Computed values

intermetallic ZrIrBi (space group #216) by r²SCAN => vibrational entropy (50 K) 12.6 J/(mol K), vibrational entropy (100 K) 40.5 J/(mol K), vibrational entropy (200 K) 83.7 J/(mol K), vibrational entropy (298 K) 111.6 J/(mol K), vibrational entropy (600 K) 162.9 J/(mol K), vibrational entropy (1000 K) 201.0 J/(mol K)
ordered MgSe0.5S0.5 (space group #122) by r²SCAN => vibrational entropy (50 K) 5.6 J/(mol K), vibrational entropy (100 K) 17.6 J/(mol K), vibrational entropy (200 K) 40.2 J/(mol K), vibrational entropy (298 K) 57.0 J/(mol K), vibrational entropy (600 K) 90.0 J/(mol K), vibrational entropy (1000 K) 115.0 J/(mol K)
barium chromium tungsten oxide Ba3Cr2WO9 (space group #194) by r2SCAN+U => vibrational entropy (50 K) 22 J/(mol K), vibrational entropy (100 K) 86 J/(mol K), vibrational entropy (200 K) 213 J/(mol K), vibrational entropy (298 K) 320 J/(mol K), vibrational entropy (600 K) 549 J/(mol K), vibrational entropy (1000 K) 732 J/(mol K)
ThCr2Si2-type LaCo2P2 (space group #139) by r²SCAN => vibrational entropy (50 K) 11.0 J/(mol K), vibrational entropy (100 K) 39.5 J/(mol K), vibrational entropy (200 K) 94.5 J/(mol K), vibrational entropy (298 K) 136.5 J/(mol K), vibrational entropy (600 K) 218.0 J/(mol K), vibrational entropy (1000 K) 280.5 J/(mol K)
Ag2HgGeS4 (space group I-42m) by r²SCAN => vibrational entropy (50 K) 72.0 J/(mol K), vibrational entropy (100 K) 140.0 J/(mol K), vibrational entropy (200 K) 242.4 J/(mol K), vibrational entropy (298 K) 313.6 J/(mol K), vibrational entropy (600 K) 447.2 J/(mol K), vibrational entropy (1000 K) 548.0 J/(mol K)
BaGa2Ge2O8 (space group P21/c) by r²SCAN => vibrational entropy (50 K) 27 J/(mol K), vibrational entropy (100 K) 86 J/(mol K), vibrational entropy (200 K) 191 J/(mol K), vibrational entropy (298 K) 278 J/(mol K), vibrational entropy (600 K) 467 J/(mol K), vibrational entropy (1000 K) 623 J/(mol K)
lithium cobalt oxide Li6CoO4 (space group #137) by r2SCAN+U => vibrational entropy (50 K) 3 J/(mol K), vibrational entropy (100 K) 22 J/(mol K), vibrational entropy (200 K) 88 J/(mol K), vibrational entropy (298 K) 157 J/(mol K), vibrational entropy (600 K) 317 J/(mol K), vibrational entropy (1000 K) 450 J/(mol K)
Na2Ca2(CO3)3 (space group #38) by r²SCAN => vibrational entropy (50 K) 16 J/(mol K), vibrational entropy (100 K) 75 J/(mol K), vibrational entropy (200 K) 198 J/(mol K), vibrational entropy (298 K) 294 J/(mol K), vibrational entropy (600 K) 504 J/(mol K), vibrational entropy (1000 K) 686 J/(mol K)
niobium telluride Nb2Te3 (space group #12) by r2SCAN+rVV10 => vibrational entropy (50 K) 23.5 J/(mol K), vibrational entropy (100 K) 70.0 J/(mol K), vibrational entropy (200 K) 141.5 J/(mol K), vibrational entropy (298 K) 188.0 J/(mol K), vibrational entropy (600 K) 273.0 J/(mol K), vibrational entropy (1000 K) 336.5 J/(mol K)
Ba3Sn2O7 (space group I4/mmm) by r²SCAN => vibrational entropy (50 K) 24 J/(mol K), vibrational entropy (100 K) 89 J/(mol K), vibrational entropy (200 K) 211 J/(mol K), vibrational entropy (298 K) 305 J/(mol K), vibrational entropy (600 K) 494 J/(mol K), vibrational entropy (1000 K) 642 J/(mol K)
lithium gadolinium antimonide Li3GdSb2 (space group #164) by r²SCAN => vibrational entropy (50 K) 23.4 J/(mol K), vibrational entropy (100 K) 68.4 J/(mol K), vibrational entropy (200 K) 141.0 J/(mol K), vibrational entropy (298 K) 192.6 J/(mol K), vibrational entropy (600 K) 292.2 J/(mol K), vibrational entropy (1000 K) 367.2 J/(mol K)
Ca2PdO4 (space group Pbam) by r²SCAN => vibrational entropy (50 K) 4.9 J/(mol K), vibrational entropy (100 K) 23.8 J/(mol K), vibrational entropy (200 K) 76.3 J/(mol K), vibrational entropy (298 K) 124.6 J/(mol K), vibrational entropy (600 K) 231.0 J/(mol K), vibrational entropy (1000 K) 317.1 J/(mol K)
Sr2Ca2Sb2O (space group I4/mmm) by r2SCAN+rVV10 => vibrational entropy (50 K) 28.7 J/(mol K), vibrational entropy (100 K) 91.0 J/(mol K), vibrational entropy (200 K) 186.9 J/(mol K), vibrational entropy (298 K) 250.6 J/(mol K), vibrational entropy (600 K) 368.9 J/(mol K), vibrational entropy (1000 K) 457.1 J/(mol K)
Hf8C5N3 (space group R-3m) by r²SCAN => vibrational entropy (50 K) 21 J/(mol K), vibrational entropy (100 K) 90 J/(mol K), vibrational entropy (200 K) 222 J/(mol K), vibrational entropy (298 K) 333 J/(mol K), vibrational entropy (600 K) 573 J/(mol K), vibrational entropy (1000 K) 766 J/(mol K)
rhenium bromide ReBr3 (space group #166) by r2SCAN+rVV10 => vibrational entropy (50 K) 24.4 J/(mol K), vibrational entropy (100 K) 61.2 J/(mol K), vibrational entropy (200 K) 117.2 J/(mol K), vibrational entropy (298 K) 154.4 J/(mol K), vibrational entropy (600 K) 222.4 J/(mol K), vibrational entropy (1000 K) 272.8 J/(mol K)
potassium sodium gallium arsenide K2NaGaAs2 (space group #72) by r2SCAN+rVV10 => vibrational entropy (50 K) 28.8 J/(mol K), vibrational entropy (100 K) 86.4 J/(mol K), vibrational entropy (200 K) 173.4 J/(mol K), vibrational entropy (298 K) 229.8 J/(mol K), vibrational entropy (600 K) 331.8 J/(mol K), vibrational entropy (1000 K) 408.0 J/(mol K)
Ag4P2S7 (space group #15) by r²SCAN => vibrational entropy (50 K) 88 J/(mol K), vibrational entropy (100 K) 190 J/(mol K), vibrational entropy (200 K) 344 J/(mol K), vibrational entropy (298 K) 454 J/(mol K), vibrational entropy (600 K) 666 J/(mol K), vibrational entropy (1000 K) 828 J/(mol K)
Cd2OSe (space group #62) by r²SCAN => vibrational entropy (50 K) 28.8 J/(mol K), vibrational entropy (100 K) 64.8 J/(mol K), vibrational entropy (200 K) 116.8 J/(mol K), vibrational entropy (298 K) 152.0 J/(mol K), vibrational entropy (600 K) 218.4 J/(mol K), vibrational entropy (1000 K) 268.4 J/(mol K)
gallium sulfide Ga2S3 (space group #44) by r²SCAN => vibrational entropy (50 K) 14.0 J/(mol K), vibrational entropy (100 K) 44.0 J/(mol K), vibrational entropy (200 K) 99.0 J/(mol K), vibrational entropy (298 K) 140.5 J/(mol K), vibrational entropy (600 K) 222.5 J/(mol K), vibrational entropy (1000 K) 284.5 J/(mol K); vs experimental value: Ga2S3 (Cc): standard entropy 142.3 J/(mol K) (298 K)
cerium titanium oxide CeTi2O6 (space group #15) by r²SCAN => vibrational entropy (50 K) 9.9 J/(mol K), vibrational entropy (100 K) 39.6 J/(mol K), vibrational entropy (200 K) 108.9 J/(mol K), vibrational entropy (298 K) 170.1 J/(mol K), vibrational entropy (600 K) 305.1 J/(mol K), vibrational entropy (1000 K) 414.9 J/(mol K); vs experimental value: CeTi2O6 (C2/m): standard entropy 171.6 J/(mol K) (298.15 K, adiabatic calorimetry)
BaAg2SnSe3S (space group P1) by r2SCAN+rVV10 => vibrational entropy (50 K) 73.6 J/(mol K), vibrational entropy (100 K) 160.8 J/(mol K), vibrational entropy (200 K) 277.6 J/(mol K), vibrational entropy (298 K) 352.8 J/(mol K), vibrational entropy (600 K) 489.6 J/(mol K), vibrational entropy (1000 K) 590.4 J/(mol K)
calcium magnesium phosphide Ca2MgP2 (space group #36) by r²SCAN => vibrational entropy (50 K) 8.0 J/(mol K), vibrational entropy (100 K) 36.0 J/(mol K), vibrational entropy (200 K) 94.5 J/(mol K), vibrational entropy (298 K) 137.5 J/(mol K), vibrational entropy (600 K) 220.0 J/(mol K), vibrational entropy (1000 K) 283.0 J/(mol K)
cobalt germanide CoGe2 (space group #140) by r²SCAN => vibrational entropy (50 K) 7.8 J/(mol K), vibrational entropy (100 K) 30.9 J/(mol K), vibrational entropy (200 K) 71.1 J/(mol K), vibrational entropy (298 K) 98.4 J/(mol K), vibrational entropy (600 K) 149.1 J/(mol K), vibrational entropy (1000 K) 186.9 J/(mol K)
Ga5O7(OH) (space group #186) by r²SCAN => vibrational entropy (50 K) 8 J/(mol K), vibrational entropy (100 K) 42 J/(mol K), vibrational entropy (200 K) 134 J/(mol K), vibrational entropy (298 K) 220 J/(mol K), vibrational entropy (600 K) 419 J/(mol K), vibrational entropy (1000 K) 582 J/(mol K)
barium yttrium iron oxide Ba2YFeO5 (space group #14) by r2SCAN+U => vibrational entropy (50 K) 25.2 J/(mol K), vibrational entropy (100 K) 76.5 J/(mol K), vibrational entropy (200 K) 170.1 J/(mol K), vibrational entropy (298 K) 241.2 J/(mol K), vibrational entropy (600 K) 383.4 J/(mol K), vibrational entropy (1000 K) 494.1 J/(mol K)
sodium erbium oxide NaErO2 (space group #166) by r²SCAN => vibrational entropy (50 K) 6.0 J/(mol K), vibrational entropy (100 K) 23.6 J/(mol K), vibrational entropy (200 K) 62.0 J/(mol K), vibrational entropy (298 K) 92.8 J/(mol K), vibrational entropy (600 K) 156.4 J/(mol K), vibrational entropy (1000 K) 206.0 J/(mol K)
CaPO3 (space group #14) by r²SCAN => vibrational entropy (50 K) 6.0 J/(mol K), vibrational entropy (100 K) 23.5 J/(mol K), vibrational entropy (200 K) 61.0 J/(mol K), vibrational entropy (298 K) 92.0 J/(mol K), vibrational entropy (600 K) 161.5 J/(mol K), vibrational entropy (1000 K) 220.0 J/(mol K)
intermetallic TiRuIrGa (space group #216) by r²SCAN => vibrational entropy (50 K) 6.4 J/(mol K), vibrational entropy (100 K) 30.8 J/(mol K), vibrational entropy (200 K) 80.0 J/(mol K), vibrational entropy (298 K) 115.2 J/(mol K), vibrational entropy (600 K) 182.0 J/(mol K), vibrational entropy (1000 K) 232.4 J/(mol K)
BaCa(HPO4)2 (space group P21/c) by r²SCAN => vibrational entropy (50 K) 21 J/(mol K), vibrational entropy (100 K) 70 J/(mol K), vibrational entropy (200 K) 162 J/(mol K), vibrational entropy (298 K) 238 J/(mol K), vibrational entropy (600 K) 412 J/(mol K), vibrational entropy (1000 K) 566 J/(mol K)
lead lanthanum vanadium oxide PbLa3VO8 (space group #63) by r²SCAN => vibrational entropy (50 K) 31 J/(mol K), vibrational entropy (100 K) 100 J/(mol K), vibrational entropy (200 K) 225 J/(mol K), vibrational entropy (298 K) 324 J/(mol K), vibrational entropy (600 K) 525 J/(mol K), vibrational entropy (1000 K) 684 J/(mol K)
rubidium mercury oxide Rb2HgO2 (space group #139) by r²SCAN => vibrational entropy (50 K) 38.5 J/(mol K), vibrational entropy (100 K) 87.5 J/(mol K), vibrational entropy (200 K) 153.5 J/(mol K), vibrational entropy (298 K) 197.0 J/(mol K), vibrational entropy (600 K) 279.5 J/(mol K), vibrational entropy (1000 K) 342.0 J/(mol K)
Ca3PbH2 (space group Cmcm) by r²SCAN => vibrational entropy (50 K) 25.2 J/(mol K), vibrational entropy (100 K) 65.4 J/(mol K), vibrational entropy (200 K) 123.6 J/(mol K), vibrational entropy (298 K) 163.2 J/(mol K), vibrational entropy (600 K) 246.6 J/(mol K), vibrational entropy (1000 K) 316.2 J/(mol K)